wurtzite-stannite Cu2ZnSnS4; PBEsol; volume: 19.4 Å^3/atom; vs observed: Cu2ZnSnS4 (I-4): volume = 20.02 Å³/atom (293 K, diffraction)
La2CoGaSn (space group P4/mmm); r2SCAN; La 5d PDOS at E_F (states/eV/La atom): 0.48; La 4f PDOS at E_F (states/eV/La atom): 0.068; Co 3d PDOS at E_F (states/eV/Co atom): 0.19; Ga 4s PDOS at E_F (states/eV/Ga atom): 0.039; Ga 4p PDOS at E_F (states/eV/Ga atom): 0.28; Sn 5s PDOS at E_F (states/eV/Sn atom): 0.020
MgNbRu2 (space group P4/mmm); r2SCAN (remark: metallic, and in good metals electrons carry most of the heat); ratio of bulk modulus to shear modulus: 2.02; P-wave velocity V_P: 5.81 km s⁻¹; speed of sound (transverse waves): 3.18 km s⁻¹; mean sound velocity v_m: 3.54 km s⁻¹; Debye temperature (Θ_D): 424 K; amorphous limit of the lattice thermal conductivity: 1.1 W m-1 K-1
ScO (space group R-3m); r2SCAN; density of electronic states at ε_F: 0.17 per eV per atom
Sr3TcO6 (space group P21/c); HSE06; largest magnitude of the magnetisation integrated over one Tc-centred atomic sphere: 0.54 μB
V6GeAs (space group Pm-3); r2SCAN; incompressibility: 204 GPa
Bi2CuTiO6 (space group P21/c); r²SCAN+U; Néel temperature: 9.7 K; mean-field transition temperature T_MF: 22 K; Θ_CW: -17 K; bandwidth of spin-wave excitations: 13 meV; largest spin-wave velocity: 8.7 km s⁻¹; minimum spin-wave velocity: 0.72 km s⁻¹
non-crystalline ZrO2–La2O3–HfO2–TiO2 (59.9 mol% ZrO2, 13 mol% La2O3, 13.6 mol% HfO2, 13.6 mol% TiO2); r²SCAN+rVV10 (remark: a learned potential made the glass); mass density (ρ): 5.95 g/cm3